First-principles data

* Ag<sub>2</sub>Mg<sub>2</sub>Ba in I4/mmm: DFT-r2SCAN Drude plasma frequency 4.78 eV, v<sub>F</sub>,rms 6.91 ×10⁵ m/s, ρλ 15.9 ×10⁻¹⁶ Ω m², minimum plasma frequency 4.20 eV, maximum plasma frequency 5.04 eV, product of resistivity and electron mean free path along the most favourable axis 14.4 ×10⁻¹⁶ Ω m²
* Th<sub>2</sub>CN<sub>4</sub> in I4/mmm: r2SCAN shifted to the HSE06 gap calculated offset of the absorption onset above the band gap 0.72 eV, photon energy hν at the 10 per micron onset of direct absorption 4.56 eV, direct optical absorption coefficient α at λ = 589 nm 0.00 per μm, ideal solar cell efficiency η (thickness L = 0.5 μm, direct absorption) 6.0 %
* Sn<sub>6</sub>PdCu in R-3: DFT-HSE06 average volume per atom 23.8 A^3/atom
* Sr2RhO4 in I41/acd: DFT-r2SCAN Drude plasma frequency 2.00 eV, v<sub>F</sub>,rms 2.37 ×10⁵ m/s, ρλ 31.8 ×10⁻¹⁶ Ω m², minimum plasma frequency 0.21 eV, maximum plasma frequency 2.44 eV, product of resistivity and electron mean free path along the most favourable axis 21.3 ×10⁻¹⁶ Ω m²
* Ti<sub>4</sub>SiAsN<sub>2</sub> in P-6m2: DFT-r2SCAN per-atom electron population of the occupied As(4p) states 3.6, band center ε_4p − E<sub>F</sub> of occupied As states -3.90 eV, per-atom electron population of the occupied N(2p) states 4.1, band center ε_2p − E<sub>F</sub> of occupied N states -5.59 eV
* rock-salt RbH in Fm-3m, interstitial Cu, in the growth that favours it most: r2SCAN+rVV10 with HSE06 band edges defect formation energy with E<sub>F</sub> halfway between the VBM and CBM 0.83 eV
* GeF<sub>4</sub> in I-43m, under 3 GPa: rev-vdW-DF2 (remark: doubtful: two programs disagree under rev-vdW-DF2) average volume per atom 13.5 A^3/atom [measured: GeF4 (I-43m) at ambient pressure: volume = 16.50 Å³/atom (diffraction)]
* Rh<sub>2</sub>MnO<sub>6</sub> in P4<sub>2</sub>/mnm: r2SCAN+U local magnetic moment on Mn 2.62 Bohr magnetons, local magnetic moment on Rh -0.45 Bohr magnetons
* NiBiTe in P2<sub>1</sub>3: DFT-r2SCAN calculated band gap including spin-orbit coupling 0.00 eV
* Ga12PoS11 in P1: HSE06+D3 total magnetic moment per atom 0.00 μB/atom
* TiSn2S3Se3 in R3, -1% uniaxial strain along [11-20]: HSE06+D3 length of lattice vector a 6.369 angstrom, length of lattice vector c 18.55 angstrom, mass density 4.760 g/cm^3, avg. NN distance r<sub>NN</sub> 2.510 angstrom, shortest center-to-vertex distance in the Se coordination polyhedron 2.626 angstrom, longest center-to-vertex distance in the Se coordination polyhedron 2.667 angstrom
* VPuKO<sub>5</sub> in C2/c: DFT-r2SCAN E<sub>hull</sub> 47 meV per atom, cohesive energy 5.76 eV per atom, mass density 5.23 g/cm^3, DFT+SOC formation energy -2.902 eV per atom
* SnNiHf<sub>2</sub> in P2<sub>1</sub>/m: DFT-r2SCAN volume-normalized absorption cross section of a small nanosphere in water (400–700 nm) 17 μm²/μm³, volume-normalized absorption cross section of a small nanosphere in water (700–1350 nm) 7.1 μm²/μm³
* Zn<sub>7</sub>Ba<sub>2</sub>F<sub>18</sub> in P-1, n-type carriers: r2SCAN + spin-orbit coupling thermopower at 300 K for a doping level of 1e+18 cm⁻³ -404 uV/K, thermopower at 300 K for a doping level of 1e+19 cm⁻³ -213 uV/K, thermopower at 300 K for a doping level of 1e+20 cm⁻³ -68 uV/K
* monoclinic TaMoCuAl₈ in #8, neutral aluminum-site vacancy (V_{Al}) (next to 8 Al, 1 Mo and 3 Ta), supercell size: 33 atoms, reference: pure elements: r2SCAN-L (remark: doubtful: it includes the strain energy of another functional's geometry) ΔE<sub>f</sub> 2.25 eV
* CuCaO<sub>2</sub> in Cmcm: DFT-HSE06 (remark: without spin-orbit coupling) assured hole density-of-states effective mass (HSE06) 3.08 m_0
* Co<sub>4</sub>TbB in P6/mmm: DFT-r2SCAN principal component of the electric field gradient at the boron site -0.49 ×10²¹ V/m², η<sub>Q</sub>(B) 0.45, abs(C<sub>Q</sub>) for B 0.479 MHz, highest nuclear quadrupole resonance frequency of boron 0.247 MHz
* Ti<sub>2</sub>NS<sub>2</sub> in R-3m: DFT-r2SCAN shear elastic modulus 36 GPa, modulus of elasticity 88 GPa
* GaPt<sub>7</sub>Ca<sub>2</sub>Si<sub>3</sub> in I-4m2, neutral silicon-site vacancy (V<sub>Si</sub>) (5-fold site), relative to the pure elements, supercell of 26 atoms: DFT-r2SCAN ΔE<sub>f</sub> 3.10 eV
* In<sub>3</sub>NaP<sub>2</sub>Te<sub>2</sub> in P-4m2, -2% isotropic strain within the (001) plane: DFT-PBEsol softest optical mode frequency at q = 0 (negative if unstable) 16.32 cm^-1
* ordered AgIn<sub>0.5</sub>Ga<sub>0.5</sub>TeSe in Pc: perturbation theory (r2SCAN) high-frequency dielectric constant ε<sub>∞</sub> used in the AMSET calculation 8.3
* Al<sub>2</sub>MgTeSe<sub>3</sub> in P1: r2SCAN+rVV10 elastic tensor component C<sub>45</sub> -0.6 GPa, elastic tensor component C<sub>46</sub> -0.7 GPa, elastic tensor component C<sub>56</sub> 1.1 GPa
* Cu2ZrTe3 in C2/m, interstitial H, in the growth that favours it most: r2SCAN+rVV10 with HSE06 band edges defect formation energy with E<sub>F</sub> halfway between the VBM and CBM 1.50 eV
* SnCdCu<sub>2</sub>Te<sub>3</sub>Se in Cm: r2SCAN+rVV10 elastic tensor component C<sub>44</sub> 28.4 GPa, elastic tensor component C<sub>55</sub> 27.6 GPa, elastic tensor component C<sub>66</sub> 12.4 GPa, elastic tensor component C<sub>15</sub> -0.5 GPa, elastic tensor component C<sub>25</sub> 0.3 GPa, elastic tensor component C<sub>35</sub> -0.1 GPa
* NiY<sub>8</sub>Se<sub>4</sub>S<sub>3</sub> in R-3m: DFT-r2SCAN shear elastic modulus 48.1 GPa, modulus of elasticity 120 GPa, Poisson ratio 0.25, mass density 5.36 g/cm^3, K 79.1 GPa, universal anisotropy 0.74
* Zn<sub>4</sub>Mg<sub>3</sub>Ca<sub>2</sub> in C2/m: DFT-r2SCAN color coordinate L* 89, a* 0.00, CIE b* 5, chroma (C*<sub>ab</sub>) 5
* RhTi<sub>4</sub>N<sub>2</sub> in Cmcm: DFT-r2SCAN average Bader charge of Ti 1.45 e, average Bader charge of Rh -2.06 e, average Bader charge of N -1.88 e
* Cu<sub>4</sub>Zr<sub>3</sub>Sc in P4/mmm: PET-OMat-S (machine-learned potential) average volume per atom 17.4 A^3/atom
* Pd<sub>9</sub>AlMn<sub>2</sub> in P-3m1: MACE-MPA-0 (machine-learned potential) transverse sound velocity v<sub>t</sub> of the polycrystalline aggregate 2.329 km s⁻¹, Θ<sub>D</sub> (elastic) 313.7 K
* InZn<sub>2</sub>Rh<sub>4</sub>Mg in P4/mmm: DFT-r2SCAN Rh-4d N(E<sub>F</sub>) per eV per Rh atom 0.55, Zn-3d N(E<sub>F</sub>) per eV per Zn atom 0.016, In-5s N(E<sub>F</sub>) per eV per In atom 0.045, In-5p N(E<sub>F</sub>) per eV per In atom 0.21
* Ba3Er2P4S16 in Pbcn: PBE+D3 formation enthalpy -1.25 eV per atom
* La<sub>3</sub>S<sub>4</sub> in I-43d: vdW-DF-cx formation enthalpy -2.31 eV per atom [measured: formation enthalpy = -401 kcal/mol, or -2.48 eV/atom (298 K)]